First-principles data

compound  space group  case  functional  calculated band gap [eV]  experimental value
MgScIrSi  F-43m, #216  -  HSE06  1.27  -
SnTa2O6  P2_1/m, #11  -  HSE06  3.59  -
RbGdMnTe3  Cmcm  -  HSE06  2.19  -
ordered Mg0.5Zn0.5O  P3m1, #156  -2% (0001) biaxial strain  LDA  1.56  Mg0.5Zn0.5O (alloy, P63mc): band gap = 4.5 eV (film)
BeZn3S2Se2  R3m, #160  (11-20) surface, slab thickness = 9.5 Å  HSE03  3.22  -
LuPaO4  I4_1/amd, #141  -  HSE06  4.37  -
HgGaSbTe  R3m, #160  -  r2SCAN+rVV10  0.00  -
FePt3  R-3m  -  r2SCAN+rVV10  0.00  -
Cs3BaPb2Po(CO3)2F3  P3m1, #156  -  r²SCAN  1.43  -
Y4SiSe3  I4/mmm, #139  -  LDA  0.00  -
CsLaP4O12  P2_1, #4  with r2SCAN cell and atomic positions  HSE06 with spin-orbit coupling  7.17  -
Mn4FeRu3Ni4Sn4  P-43m, #215  -  PBEsol+DMFT  0.00  -
ScPt2Zn  I4/mmm, #139  -0.75% axial strain in the [100] direction  r2SCAN+SOC  0.00  -
YbNi4Cd  F-43m, #216  -3% (111) biaxial strain  HSE06  0.00  -
potassium aluminate (KAlO2)  P6_3/mmc, #194  -  HISS  7.37  -
Sr3Mg7Sn4  C2/m, #12  -  HSE06  0.00  -